Computed values

| Compound | Symmetry | System | Method | Remark | Result | expt. |
|---|---|---|---|---|---|---|
| rhombohedral NaO₃Ta | R3c | - | DFT (PBEsol) | - | k²_max (thickness-shear mode) 8.5 %; highest e31,f of a substrate-clamped film 2.84 C/m²; maximum piezoelectric energy-harvesting FOM (e31,f)²/(ε_0ε_r) 7.8 GPa | - |
| cubic CuLuPt₂ | Fm3̄m | - | r2SCAN meta-GGA | - | enthalpy of formation -0.8 eV atom⁻¹ | - |
| hexagonal C₂VZr | P6̄m2 | - | r2SCAN meta-GGA | - | ⟨ρλ⟩ (orientational average) 18.02 10⁻¹⁶ Ω m²; product of resistivity and electron mean free path in the ab plane 29.66 10⁻¹⁶ Ω m²; out-of-plane (c-axis) ρλ product 10.10 10⁻¹⁶ Ω m²; ν_H 0.335 | - |
| ZnIn2S4 | I-42d | - | DFT (PBE) | - | computed E_g (direct) 1.25 eV | ZnIn2S4 (hexagonal, P63mc): band gap = 2.4 eV (powder, UV-vis diffuse reflectance) |
| WCoP | Pnma | double counting: fixed, kelvin: 600 | PBEsol+DMFT at 600 K with a fixed double counting, paramagnetic | - | energy gap from paramagnetic DMFT 0.0 eV; mass enhancement m*/m from DFT+DMFT 1.1; γ_DMFT per f.u. 2.9 mJ/(mol K²); largest long-lived local moment along one axis in paramagnetic DMFT 0.1 Bohr magnetons; largest single-axis instantaneous local moment from dynamical mean-field theory 1.36 Bohr magnetons | - |
| tetragonal Ge₂O₆Ti | P4₂/mnm | - | r2SCAN meta-GGA | - | mass density 5.50 g cm⁻³; E_hull (compound itself excluded from the hull) 34 meV/atom; E_coh per atom 5.56 eV atom⁻¹ | - |
| hexagonal Au₃Cs | P6/mmm | - | r2SCAN meta-GGA | - | mean atomic volume 33 A^3/atom | - |
| tetragonal AgCs₂F₆ | I4/mmm | - | r2SCAN+rVV10 | the magnetic order is undecided | magnetic moment per atom 0.0 μB/atom | - |
| tetragonal InMg₃ | I4/mmm | - | r2SCAN meta-GGA | - | mean atomic volume 22 A^3/atom | - |
| tetragonal O₄ReTl | P4̄ | - | r2SCAN meta-GGA | - | high-frequency dielectric constant ε_∞ 3.39; lowest zone-centre optical mode frequency 25 cm^-1; highest optical phonon frequency for q → 0 including the nonanalytic term 988 cm^-1 | - |
| rhombohedral Au₃I₇Mo₃Se₇ | R3 | - | r2SCAN meta-GGA | - | E_hull (compound itself excluded from the hull) 56 meV/atom | - |
| hexagonal BaPd₅ | P6/mmm | (112̄1) surface plane | DFT (PBE) | - | surface formation energy 1.1 J/m^2 | - |
| Mg6N2Te3 | I4/mmm | - | r2SCAN meta-GGA | - | magnetic moment per atom 0.0 μB/atom | - |
| tetragonal BrFSr | P4/nmm | in the SrFCl lattice | HSE06@PBE | - | computed bandgap 6.2 eV | - |
| Na2MnO3 | C2/m | double counting: following, kelvin: 600 | PBEsol+DMFT at 600 K | - | proportion of states on the magnetic ions at the poorer edge of the DMFT band gap, defined as 0 if the gap is absent or set by a broad band 63 %; mean persistent Mn moment (DMFT) 3.0 Bohr magnetons | - |
| orthorhombic Ca₂LuO₆Ru | Pna2₁ | - | r2SCAN meta-GGA | - | computed E_g (direct) 1.45 eV | - |
| tetragonal CsI₄Lu | I4̄ | - | r2SCAN+rVV10 | - | magnetic moment per atom 0.0 μB/atom | - |
| alpha-GeTe | R3m | ε_biax = +1.5% in the (0001) plane | r2SCAN meta-GGA | - | computed minimum direct band gap 0.818 eV | - |
| hexagonal BN | P6̄m2 | atomically thin sheet, 3 layers thick | rev-vdW-DF2 | - | cleaving energy 0.4 J/m^2 | - |
| Rh4PbAs | R-3m | - | DFT (PBEsol) | - | average DOS within approximately ±0.2 eV of the Fermi level 0.626 states/eV per atom | - |
| hexagonal Mo₂PSi | P6̄m2 | - | PET-MAD-S 1.6 (machine-learned potential) | without LO-TO splitting | highest phonon wavenumber at q = 0 (without LO–TO splitting) 456 cm^-1 | - |
| hexagonal MoN₃Nb₂ | P6̄m2 | - | PET-MAD-S 1.6 (machine-learned potential) | - | enthalpy of formation -1.0 eV atom⁻¹ | - |
| orthorhombic B₃GaN₂P₂ | Imm2 | ε_biax = -0.8% in the (010) plane | MACE-MPA-0+D3(BJ) (machine-learned potential) | doubtful: it relaxed to a cell whose proportions differ from the given one's by over 8% | lowest ω_opt(Γ) (< 0 if imaginary) -40.01 cm^-1 | - |
| orthorhombic N₃ThV | Pnma | - | DFT (PBE) | - | magnetic moment per atom 0.0 μB/atom | - |
| tetragonal NaO₄Re | I4₁/amd | - | optB86b-vdW | - | enthalpy of formation -1.9 eV atom⁻¹ | NaO4Re (I41/a): formation enthalpy = -1057 kJ/mol (evaluated thermochemical data) |
| GeSi7 | Amm2 | neutral Li interstitial, 32-atom cell, Si-rich | DFT (PBEsol) | - | energy of formation 0.1 eV | - |
| orthorhombic BiNbO₄ | Cmcm | - | r2SCAN meta-GGA | - | mean atomic volume 13 A^3/atom | BiNbO4 (P-1): volume = 13.55 Å³/atom (diffraction) |
| hexagonal AsBrHg₃S₄ | P6₃mc | - | DD-r2SCANH with spin-orbit coupling | - | computed bandgap 2.6 eV | band gap = 2.43 eV (optical absorption) |
| monoclinic C₆Ti₅V | C2/m | (010) surface plane, film 9.0 angstroms in thickness | r2SCAN meta-GGA | - | electron work function 3.7 eV | - |
| tetragonal CuO₆Pb₂Tl₂ | I4/mmm | pressurized to 7.5 GPa | DFT (PBE) | - | computed bandgap 0.0 eV | - |
| trigonal S₂SeSn₃ | P3 | - | r2SCAN meta-GGA | - | mean atomic volume 29 A^3/atom | - |
| LiIrIn2 | Cmcm | - | r2SCAN meta-GGA | - | magnetic moment per atom 0.0 μB/atom | - |